First-principles data

[HSE06 + SOC] olivine-type Ca2GeS4, conduction electrons: Seebeck coefficient at 300 K (doping 1e+18 per cm³) = -572 μV/K, Seebeck coefficient at 300 K (doping 1e+19 per cm³) = -375 μV/K, Seebeck coefficient at 300 K (doping 1e+20 per cm³) = -184 μV/K, Seebeck coefficient at 300 K (doping 1e+21 per cm³) = -44 μV/K
[r2SCAN+U] rhombohedral FeO6Pb2Zn (space group R3, No. 146): log moment slope with log volume = 0.02, hydrostatic bulk modulus = 125 GPa
[GGA-PBEsol] PdMn (space group P4/mmm): volume = 14 Å³/atom; vs experiment: volume = 14.84 Å³/atom (diffraction)
[r²SCAN] tetragonal In2LaMg2 (space group P4/nmm, No. 129): interband ε2 (3 eV) = 14, interband ε2 (5 eV) = 4.9
[AK13] rhombohedral B2CrGaO6 (space group R-3, No. 148) (remark: doubtful): mean electron mass = 4.63 m_e
[PET-OMAD-S (machine-learned potential)] Zn8Ag (space group I4/mmm) (remark: without LO-TO splitting): top optical phonon = 175 cm-1
[r2SCAN+U+rVV10] triclinic Br8CrCsPb2 (space group P-1, No. 2): energy above hull = 22 meV/atom, density = 5.20 g/cm³, formation energy with spin-orbit coupling = -1.158 eV/atom
[r2SCAN+U and HSE06] triclinic CoCuO7P2 (space group P1, No. 1) (remark: signs depend on the cell's orientation): piezoelectric stress coefficient (e11) = -0.39 C/m², piezoelectric stress coefficient (e12) = 0.73 C/m², piezoelectric stress coefficient (e13) = -0.65 C/m², piezoelectric stress coefficient (e14) = 0.01 C/m², piezoelectric stress coefficient (e15) = -0.60 C/m², piezoelectric stress coefficient (e16) = 0.99 C/m²
[r2SCAN+rVV10] monoclinic AsP2Te3Y6 (space group C2/m, No. 12), (10-1) facet, terminated by 3 Y, with AsP2Te3 beneath: outer atoms move out from slab middle (Y) = -0.24 Å
[r²SCAN] cubic F6RhYb (space group Fm-3m, No. 225): electrons per atom (filled shells, F 2p) = 5.6, band centre from the valence band top (filled shells, F 2p) = -4.28 eV
[r²SCAN] SrCa4Ag (space group P21/m): field gradient Vzz (Sr) = -0.85 ×10²¹ V/m², field gradient's asymmetry (Sr) = 0.03, quadrupole coupling size (Sr) = 6.28 MHz, highest NQR line (Sr) = 1.05 MHz, field gradient Vzz (Ag) = 2.38 ×10²¹ V/m², field gradient's asymmetry (Ag) = 0.87
[G0W0+BSE] rhombohedral CCl6Ga4O (space group R3m, No. 160), at 1 gigapascals: binding energy of the lowest direct exciton = 1.096 eV, energy of the lowest bright exciton = 3.917 eV, refractive index at 589 nm with excitons = 2.022
[HSE] triclinic Cs3LiO16Ti7 (space group P1, No. 1), Ti_Li: transition level above valence band (+3/+2) = 3.63 eV, transition level below conduction band (+3/+2) = 0.93 eV
[r2SCAN+U] trigonal F6MnZn (space group P-31c, No. 163): vibrational free energy (50 K) = 59 meV/atom, vibrational free energy (100 K) = 57 meV/atom, vibrational free energy (200 K) = 47 meV/atom, vibrational free energy (298 K) = 29 meV/atom, vibrational free energy (600 K) = -64 meV/atom, vibrational free energy (1000 K) = -243 meV/atom
[r²SCAN] vacancy-ordered double perovskite Cl6Cs2Te: density = 3.41 g/cm³, energy above competing phases = -95 meV/atom, cohesive energy = 2.80 eV/atom; vs experiment: density = 3.51 g/cm³ (cubic)
[HSE] orthorhombic DyIS (space group Pmmn, No. 59), (013) facet, I-terminated, with Dy, I, S, S and Dy beneath, from the bulk band edges (remark: 4f levels left out): surface electron affinity = 3.5 eV